Calculated properties

amorphous In71Zn29 oxide by r2SCAN+rVV10 (remark: a learned potential made the glass) -> density 6.62 g/cm³
gamma-copper molybdate by GW (G0W0 from r2SCAN) -> calculated largest eigenvalue gap in the neighborhood of the Fermi level 2.819 eV, calculated E$_{LUMO}$ − E$_{HOMO}$ 2.819 eV
CdS$_{3}$Sn$_{2}$ (#44) by r2SCAN+rVV10 -> hull distance 79 meV/atom, E$_{coh}$ per atom 3.45 eV atom⁻¹, density 4.93 g/cm³, formation energy E$_{f}$ calculated with spin–orbit coupling (SOC) -0.523 eV atom⁻¹
C12H8Cl2CoN4 (Fdd2) by r2SCAN+rVV10 shifted to the HSE06 gap -> n (E ∥ a, λ = 589 nm) 1.89, real part of the refractive index for E ∥ b at 589 nm 1.95, c-axis refractive index at 589 nm 1.60
Mg$_{3}$Nb$_{2}$O$_{8}$ (#88) by r²SCAN -> density 4.37 g/cm³, energy relative to competing phases 65 meV/atom, E$_{coh}$ per atom 6.07 eV atom⁻¹
AgAuTe$_{4}$ (#13) by HSE -> c$_{33}$ 74.4 GPa, c$_{44}$ 14.3 GPa, c$_{66}$ 22.4 GPa
AlNOZn (#14), Be replacing Al (Be$_{Al}$) by r2SCAN, against HSE06's band edges -> E$_{A}$ − E$_{V}$ 1.60 eV, trap depth of the deepest defect level, relative to the nearest band edge 1.60 eV
Cs$_{2}$IInSe$_{2}$ (#119) by r2SCAN+rVV10 -> density 5.03 g/cm³, energy relative to competing phases 52 meV/atom, E$_{coh}$ per atom 3.15 eV atom⁻¹
RbTe$_{4}$Tl$_{2}$U (#10) by r2SCAN+rVV10 -> minimum uranium–tellurium bond distance d$_{min}$ 3.01 Å, minimum thallium–tellurium bond distance d$_{min}$ 3.19 Å, minimum rubidium–tellurium bond distance d$_{min}$ 3.50 Å
AlSe$_{4}$Zn$_{3}$ (#215) by r²SCAN -> ΔH$_{f}$ -0.67 eV atom⁻¹
a-La$_{2}$O$_{3}$, Al replacing La (Al$_{La}$), site-averaged, E$_{F}$ at VBM, μ from fcc Al and dhcp La by r²SCAN (remark: the same calculation in HSE06 failed its lab check; a learned potential made the glass) -> defect formation energy E$_{f}$ in the +1 charge state 0.77 eV, defect formation energy E$_{f}$ in the 0 charge state 0.87 eV, defect formation energy E$_{f}$ in the -1 charge state 4.18 eV
CsO$_{8}$ (#12) by r²SCAN -> O 2p partial density of states at the Fermi level per eV per O atom 0.50
sodium tetrafluoroaluminate (#63) by r2SCAN+rVV10 -> ΔH$_{f}$ -3.66 eV atom⁻¹
F$_{5}$Ga$_{2}$H$_{2}$N (#5) by r²SCAN -> density 4.23 g/cm³, energy relative to competing phases 16 meV/atom, E$_{coh}$ per atom 4.05 eV atom⁻¹
YVO3 (C2/c) by r2SCAN+U -> valence-band hole effective mass at an angle of 16° to the reciprocal axis a* 11 m_e, hole mass along the b-axis 15 m_e, effective mass of holes at 16° to the c-axis 42 m_e
germanium-I, B–F complex (B$_{Ge}$–F$_{i}$) by HSE -> net spin magnetic moment m$_{s}$ at defect charge 0 0 Bohr magnetons, net spin magnetic moment m$_{s}$ at defect charge -2 0 Bohr magnetons
CuLu$_{2}$O$_{14}$Po$_{2}$S$_{2}$ (#2) by r2SCAN+U -> main component V$_{zz}$ of the EFG tensor at Lu -15.5 ×10²¹ V/m², EFG asymmetry parameter η at the Lu site 0.92, magnitude of C$_{Q}$(Lu) 1306 MHz, highest nuclear quadrupole resonance frequency of lutetium 254 MHz, main component V$_{zz}$ of the EFG tensor at Cu -14.5 ×10²¹ V/m², EFG asymmetry parameter η at the Cu site 0.09
cubic niobium carbide by r²SCAN -> ħω_ph at 50% of cumulative ρ(77 K) 17 meV
zirconium silicate (#141), oxygen–silicon divacancy (V$_{O}$–V$_{Si}$) by HSE (remark: the host may rearrange around v_O–v_Si(+1); v_O–v_Si can rearrange into a lower defect; the host may rearrange around v_Si(-1); v_Si can rearrange into a lower defect) -> binding energy ((V$_{O}$–V$_{Si}$)$^{•}$ from V$_{O}^{••}$ + V$_{Si}$′, positive if bound) 4.13 eV
Ga$_{10}$Hf$_{11}$ (#139), pH: 7 by a Pourbaix diagram (r2SCAN, with tabulated energies of ions and oxides) -> energy above the Pourbaix hull at pH = 7 and E = 1.23 V 7.81 eV atom⁻¹, dissolved plus gaseous atom fraction on an O- and H-free basis (pH = 7, E = 1.23 V) 0.00 %, volume of oxygen-bearing solid decomposition products relative to the original volume at 1.23 V and pH 7 1.7
ThNCl (P4/nmm), electrons by HSE06 + SOC -> Seebeck coefficient at 600 K and a carrier concentration of 1e+18 cm⁻³ -521 μV K⁻¹, Seebeck coefficient at 600 K and a carrier concentration of 1e+19 cm⁻³ -325 μV K⁻¹, Seebeck coefficient at 600 K and a carrier concentration of 1e+20 cm⁻³ -145 μV K⁻¹
IrSr$_{2}$Zn (#160) by r2SCAN+rVV10 -> Re(ε) at 633 nm -3.2, imaginary relative permittivity (2nk) at 633 nm 11
AuCu (#221) by r²SCAN -> lattice parameter a 3.072 Å, density 14.92 g/cm³, average nearest-neighbor distance 2.661 Å; vs lab value: AuCu (tetra-auricupride, P4/mmm): density 15.03 g/cm³
C$_{3}$N$_{3}$V$_{8}$Zn$_{2}$ (#164) by r²SCAN -> main component V$_{zz}$ of the EFG tensor at Zn -7.02 ×10²¹ V/m², EFG asymmetry parameter η at the Zn site 0.06, magnitude of C$_{Q}$(Zn) 20.7 MHz, highest nuclear quadrupole resonance frequency of zinc 6.21 MHz